Q: What does r²SCAN give for Ca2Pt6BP (space group Pmmn)?
A: The abs(CQ) for B is 0.491 MHz, the highest pure quadrupole resonance frequency of boron is 0.252 MHz, the principal component of the electric field gradient at the phosphorus site is 3.40 ×10²¹ V/m² and the (Vxx − Vyy)/Vzz at the P site is 0.05.

Q: What does r²SCAN give for ordered Ba0.5Ca0.5Al2O4 (space group Imm2)?
A: The r2SCAN band gap before spin-orbit correction is 5.35 eV.

Task: estimate the r²SCAN result for ScOF (space group P21/c) (at 600 K).
Answer: κ_lat (a axis) 3.4 W/m·K, lattice thermal conductivity κl in the b direction 3.2 W/m·K and lattice thermal conductivity along [001] 3.8 W/m·K

Task: estimate the a photodiode's simulation (drift-diffusion, with HSE06's gap and AMSET on r2SCAN's bands) result for CaScInO4 (space group Pnma) (wavelength: 193, thickness: 2000, diameter: 80, bias: 5, gap: HSE06, bands: semilocal).
Answer: bandwidth (BW) as a photodiode 4.33 GHz, quantum efficiency under 193 nm illumination 100 %, bandwidth-efficiency product (BEP) 4.33 GHz and saturation current density J_sat 569.0 A/cm²

Q: What does r2SCAN+rVV10 give for As2TeSe2 (space group C2/m) (at 300 K)?
A: The v_median of heat carriers along the axis of largest κ is 1.4 km s⁻¹ and the median relaxation time of heat-carrying phonons along the highest-κ direction is 5.2 ps.

Task: estimate the r²SCAN result for Sr3Co2O5Cl2 (space group Imm2).
Answer: AFM ordering temperature (TN) 491 K, MFA critical temperature Tc 1030 K, θCW -920 K, magnon bandwidth W 158 meV and maximum magnon velocity 64 km s⁻¹

Q: What does r²SCAN give for NpPd2Si2 (space group I4/mmm)?
A: The magnetic moment per atom is 0.00 μB/atom.

Q: What does DSH give for KSeO4 (space group P-1) (uniaxial [100] strain of +0.75%) (remark: doubtful: the step to a band edge, which was taken from another method's bands, may not hold here)?
A: The calculated smallest valence-to-conduction band gap at the same k-point is 9.030 eV.

Q: What does r²SCAN give for RbSrScF6 (space group Imma)?
A: The shortest Sc–F distance is 1.99 Å, the shortest Sr–F distance is 2.36 Å and the shortest Rb–F distance is 2.94 Å.

Q: What does r²SCAN give for ordered Sr0.5Ca0.5CuF4 (space group I-4)?
A: The m*_DOS (electrons) is 23 m_0, the conduction-band effective DOS at 300 K is 2.8e+21 per cm³, the separation between the lowest conduction band and the next one of the same spin is 3.20 eV, the energy of the opposite-spin conduction band minimum above the CBM is 0.06 eV, the effective hole mass is 34 m_0 and the hole density-of-states effective mass is 21 m_0.

Task: estimate the r²SCAN result for a self-trapped hole in NdB3O6 (space group C2/c).
Answer: E_trap 0.61 eV, energy level above the valence band maximum 1.97 eV, lattice distortion energy 1.36 eV and hopping activation energy Ea 0.29 eV

Task: estimate the r2SCAN+rVV10 result for Ba(110) on Ta2C(01−12) (anti-CdI2 structure).
Answer: interfacial cleavage energy 1.64 J/m2, adhesion energy Wad (capped at twice the metal's surface energy) 0.80 J/m2, Young contact angle θY 0 degrees and interfacial separation 2.38 Å

Q: What does r2SCAN+D4 give for the (130) surface plane of AlTe3 (space group Ibam) (remark: perhaps lowered by a distortion)?
A: The surface energy γ is 0.15 J/m2.

Task: estimate the r²SCAN result for the (110) surface plane of Pr9Ga4 (space group I4/m) (Pr termination above Ga).
Answer: work function 3.03 eV

Task: estimate the revPBE result for ferroelectric lithium tantalate.
Answer: atomic volume 11.1 A^3/atom
Experimentally, it has a volume of 10.56 Å³/atom (diffraction).

Q: What does r²SCAN give for iron disilicide (space group P4/mmm)?
A: The F_vib including zero-point energy at 50 K is 56 meV/atom, the F_vib including zero-point energy at 100 K is 56 meV/atom, the F_vib including zero-point energy at 200 K is 48 meV/atom, the F_vib including zero-point energy at 298 K is 32 meV/atom, the F_vib including zero-point energy at 600 K is -55 meV/atom and the F_vib including zero-point energy at 1000 K is -228 meV/atom.

Q: What does r2SCAN+rVV10 give for PbV2O6 (space group C2/m) (at 300 K)?
A: The lattice thermal conductivity is 2.3 W/m·K, the lattice thermal conductivity κ_pure of isotopically pure material is 2.3 W/m·K, the κ_lat (grain size 100 nm) is 2.0 W/m·K, the lattice component of thermal diffusivity is 1.0 mm²/s, the CV per unit volume is 2.26 MJ/(m³ K) and the heat-capacity-weighted anharmonic phonon linewidth as a percentage of frequency is 4.1.

Q: What does r²SCAN give for the (101) surface plane of V2FeGe (space group Ama2)?
A: The surface energy γ is 2.16 J/m2.

Q: What does HSE06 with spin–orbit coupling give for holes in Rb2Zn3S4 (space group Ibam)?
A: The peak thermoelectric power factor per relaxation time at 300 K is 19 ×10¹⁰ W/(m K² s), the peak thermoelectric power factor per relaxation time at 600 K is 37 ×10¹⁰ W/(m K² s) and the peak thermoelectric power factor per relaxation time at 900 K is 45 ×10¹⁰ W/(m K² s).

Q: What does rVV10 give for a N-for-Se substitution (N_{Se}) (site 2 of 4) in BiSb3Se4Te2 (space group Cm) (1 in every 12 substituted)?
A: The ΔE_sub is 2.58 eV.

Task: estimate the LDA result for HfZr2SeS5 (space group Cm) (remark: doubtful: it includes the strain energy of another functional's geometry).
Answer: enthalpy of formation -1.63 eV per atom

Q: What does r²SCAN give for ceria (cerium dioxide) (uniaxial [110] strain of +2.4%)?
A: The lowest optical-branch frequency at the BZ center (negative for an imaginary mode) is 255.5 cm-1, the average lattice thermal conductivity at 300 K is 12.57 W/m·K and the lattice thermal conductivity (κxx + κyy + κzz)/3 at 300 K with one isotope per element is 12.58 W/m·K.
When unstrained CeO2 (Fm-3m) is measured, the thermal conductivity is 12 W/(m K) (ceramic, 300 K).

Task: estimate the r2SCAN+U result for CoMn2O4 (space group I41/amd) (at 300 K).
Answer: median mean free path of heat-carrying phonons 110 nm, median group velocity of heat-carrying phonons 3.5 km s⁻¹ and thermal-conductivity-weighted median phonon lifetime 27 ps

Q: What does r²SCAN give for Mg14CoZn (space group Amm2)?
A: The atomic volume is 20.9 A^3/atom.

Task: estimate the r²SCAN result for CaNi10P6 (space group Pnma).
Answer: ρ_calc 6.19 g/cm³, ΔE vs. competing phases 5 meV/atom, cohesive energy per atom 4.70 eV per atom and N(EF) 0.47 per eV per atom

Q: What does r²SCAN give for Cu2MgO4 (space group Cmcm)?
A: The AFM ordering temperature (TN) is 454 K, the MFA critical temperature Tc is 754 K, the θCW is -457 K, the magnon bandwidth W is 279 meV and the maximum magnon velocity is 95 km s⁻¹.

Q: What does r²SCAN give for BaMnPtO6 (space group P312)?
A: The Mn-projected spin moment magnitude from a calculation with spin-orbit coupling is 2.26 Bohr magnetons and the Pt-projected spin moment magnitude from a calculation with spin-orbit coupling is 0.45 Bohr magnetons.

Task: estimate the EAM (force field) result for Ni2Au (space group P-3m1).
Answer: atomic volume 13.3 A^3/atom

Q: What does r²SCAN give for Cd6SeTe5 (space group P3m1)?
A: The enthalpy of formation is -0.59 eV per atom.

Task: estimate the r2SCAN+rVV10 result for Cs4Pr6C2I13 (space group I41/amd).
Answer: PDOS(EF) of praseodymium 5d orbitals per eV per atom of Pr 0.28, PDOS(EF) of carbon 2p orbitals per eV per atom of C 0.00 and PDOS(EF) of iodine 5p orbitals per eV per atom of I 0.023

Task: estimate the r²SCAN result for ordered Cd0.5Zn0.5S (space group P-4m2).
Answer: electron Fröhlich parameter αe 0.557, electron-polaron binding energy Eb 22 meV, electron polaron mass 0.19 m_0, hole Fröhlich coupling constant 1.07, binding energy of the hole polaron 42 meV and polaron mass for holes 0.81 m_0

Task: estimate the r2SCAN with HSE06 band edges result for a missing O atom (v_{O}) in yttrium(III) carbonate (space group I213) (Wyckoff site 12b, x = 0.48, y = 0, z = 0.25).
Answer: zero-phonon transition energy for electron capture by the q = +1 defect 4.45 eV, Franck–Condon shift for electron capture at charge +1 2.08 eV, mean phonon energy of the q → q − 1 electron-capture transition with q = +1 97 meV, classical electron capture barrier for charge state +1 0.68 eV, luminescence peak if a centre of charge +1 captures an electron radiatively 2.37 eV and PL FWHM (300 K, electron capture, initial charge +1) 1.08 eV